## Ga2Al2As3Bi (space group Cm)
GGA-PBEsol results
cell volume per atom: 24.9 Å^3/atom

## VWS3Te (space group P3m1)
rVV10 results
cell volume per atom: 20.2 Å^3/atom

## ZnWV (space group P3m1)
BEEF-vdW results
cell volume per atom: 14.7 Å^3/atom

## CuPt4 (space group I4/m), +1.6% biaxial strain in the (001) plane
HSE06 hybrid DFT results
cell volume per atom: 14.7 Å^3/atom

## CdBaLi2Sb2 (space group C2/m)
HSE06 hybrid DFT results
cell volume per atom: 26.0 Å^3/atom

## WNaCsCl6 (space group P312)
SevenNet-0 (machine-learned potential) results
cell volume per atom: 35.2 Å^3/atom

## CaSe2O5 (space group C2/c)
r2SCAN meta-GGA results
cell volume per atom: 16.0 Å^3/atom
experimental value: CaSe2O5 (Pbca): volume = 14.98 Å³/atom (diffraction)

## MnMg4Te5 (space group I-4)
r2SCAN+rVV10 results
cell volume per atom: 33.0 Å^3/atom